Calculated properties

orthorhombic Sc4Ni3Si (space group Pmm2, #25); DFT (r2SCAN); bulk modulus B: 100 GPa
tetragonal CaV2Ir2 (space group I4/mmm, #139); DFT (r2SCAN); bulk modulus B: 147 GPa
L21 Cu2MnAl; DFT (r2SCAN); bulk modulus B: 132 GPa; vs expt.: bulk modulus = 109.9 GPa (300 K, from the elastic constants measured by Michelutti et al.)
orthorhombic La2Ni2Cd (space group Cmmm, #65); DFT (r2SCAN); bulk modulus B: 60 GPa
rhombohedral Cu2MgSn3S8 (space group R-3m, #166); DFT (r2SCAN); bulk modulus B: 72 GPa
AcVO3 (space group Pm-3m); DFT (r2SCAN); bulk modulus B: 193 GPa
Y5MgS6 (space group C2/m); DFT (r2SCAN); bulk modulus B: 95 GPa
trigonal SrPtWO6 (space group P312, #149); DFT (r2SCAN); bulk modulus B: 104 GPa
NaPdPS4 (space group I4/mcm); DFT (r2SCAN); bulk modulus B: 23 GPa
tetragonal MgCuAs (space group P4/nmm, #129); DFT (r2SCAN); bulk modulus B: 87 GPa
cubic La4RhIn12 (space group Im-3m, #229); DFT (r2SCAN); bulk modulus B: 63 GPa
SrTi3(BO3)4 (space group C2); r2SCAN+U; bulk modulus B: 157 GPa
tetragonal Sr2BiF2 (space group I4/mmm, #139); hybrid DFT (HSE06); bulk modulus B: 44 GPa
cubic HfZrMoPd (space group F-43m, #216); DFT (r2SCAN); bulk modulus B: 164 GPa
orthorhombic WCrIr2 (space group Pmm2, #25); DFT (r2SCAN); bulk modulus B: 296 GPa
rock-salt SrTe (space group Fm-3m); r2SCAN+rVV10, Reuss's bound at 300 K; bulk modulus B: 35 GPa; vs expt.: bulk modulus = 40 GPa (powder, high-pressure X-ray diffraction)
rhombohedral LaMg6Ag (space group R-3m, #166); DFT (r2SCAN); bulk modulus B: 41 GPa
orthorhombic Na2LiGaAs2 (space group Cmce, #64); DFT (r2SCAN); bulk modulus B: 37 GPa
CdInGaTe4 (space group I-4); DFT (r2SCAN); bulk modulus B: 28 GPa
Sn2SbAs (space group R-3m); DFT (r2SCAN); bulk modulus B: 64 GPa
LaMg4Ir (space group Pmma); DFT (r2SCAN); bulk modulus B: 51 GPa
BaAg2Hg2O4 (space group P4/nbm); DFT (r2SCAN); bulk modulus B: 58 GPa
hexagonal MoAlB4 (space group P6/mmm, #191); DFT (r2SCAN); bulk modulus B: 244 GPa
orthorhombic Ba2FeAs2 (space group Ibam, #72); r2SCAN+rVV10; bulk modulus B: 43 GPa